Simulation summary

At the r²SCAN+rVV10 and r²SCAN level, AgCdInS3 in Cm (remark: signs depend on the cell's orientation) shows a piezo constant e31 of -0.09 C/m2, a piezo constant e32 of 0.26 C/m2, a piezo constant e33 of -0.19 C/m2 and a piezo constant e35 of -0.22 C/m2.

At the HSE06 + spin-orbit coupling level, holes in triclinic As2Te2S in P-1, No. 2 shows a maximum S²σ/τ at 300 K of 5.4 ×10¹⁰ W/(m K² s), a maximum S²σ/τ at 600 K of 13 ×10¹⁰ W/(m K² s) and a maximum S²σ/τ at 900 K of 20 ×10¹⁰ W/(m K² s).

According to r²SCAN+rVV10, the (0 1 0) face of monoclinic C8H12Li2N2O13 in P2_1/m, No. 11 (terminated by HO2 (out of C2HO2) over 2 H, 2 C (out of C2HO2), O, O, O, 2 C, 3 H, Li2O3N2, 3 H, 2 C, O, O, O and C2HO2) has a displacement of surface oxygen atoms away from the middle of the slab of -0.04 Å and a displacement of surface hydrogen atoms away from the middle of the slab of -0.02 Å.

At the DFT (r2SCAN) level, Sc3PtC in Imma shows a ħω_p (intraband, unscreened) of 2.07 eV, a smallest principal value of unscreened ħω_p of 1.51 eV, a lowest plasmon excitation energy of 12.40 eV, a solar absorptance at zero transmittance of 53 %, a T_vis of a 10 nm film of 29 % and a width of the hyperbolic region of 0.00 eV.

According to rev-vdW-DF2, trigonal BiSeI in P-3m1, No. 164 has a volume of 34.5 Å³ per atom. Experiment gives BiSeI (Pnma) a volume of 32.34 Å³/atom (293 K, diffraction).

According to hybrid DFT (HSE06), orthorhombic In3AsS2 in Immm, No. 71 has an electronic density of states near the Fermi level (within about 0.2 eV) of 0.227 states/eV per atom.

At the r²SCAN with HSE06 band edges level, the point defect N(O) in cubic ZrMg6O8 in Fm-3m, No. 225 (direct coordinates 0.25 0.25 0.25, Wyckoff symbol 8c) (remark: The perfect crystal gains by a distortion that a defect or a carrier set off in another calculation, so it is probably unstable at 0 K, and these numbers are for the undistorted form) shows a number of unpaired spins in charge state +1 of 2, a number of unpaired spins in charge state 0 of 1 and a number of unpaired spins in charge state -1 of 0.00.

At the hybrid DFT (HSE06) level, hexagonal In5NiY3 in P-62m, No. 189 (remark: without LO-TO splitting) shows a highest optical phonon frequency at Γ of 173 cm-1.

At the DFT (PBEsol) level, monoclinic Fe2O5 in C2/m, No. 12 (same cell size and shape as Ru2O5) (remark: without LO-TO splitting) shows a highest optical phonon frequency at Γ of 645 cm-1.

At the DFT (r2SCAN) level, orthorhombic InLa in Cmcm, No. 63 shows a ħω_p (intraband, unscreened) of 1.96 eV, a smallest principal value of unscreened ħω_p of 1.75 eV, a lowest plasmon excitation energy of 11.30 eV, a solar absorptance at zero transmittance of 50 %, a T_vis of a 10 nm film of 27 % and a width of the hyperbolic region of 0.00 eV.

According to r²SCAN + spin-orbit coupling, tetragonal In3K2 in I4/mmm, No. 139 has a spin-splitting energy ΔE (VB) of 0.00 meV, a coefficient α of the SOC-induced valence-band spin splitting of 0.00 eV Å, a CB spin splitting of 0.00 meV and a coefficient α of the linear-in-k spin splitting in the conduction band of 0.00 eV Å.

At the HSE06 + spin-orbit coupling level, Si0.21875Ge0.78125/Si0.75Ge0.25 on Si0.9375Ge0.0625(001) shows a band offset CBM(Si0.75Ge0.25) − CBM(Si0.21875Ge0.78125) of -0.209 eV, a band offset VBM(Si0.21875Ge0.78125) − VBM(Si0.75Ge0.25) of 0.555 eV, a calculated energy gap of Si0.21875Ge0.78125 of 0.619 eV and a calculated energy gap of Si0.75Ge0.25 of 0.964 eV.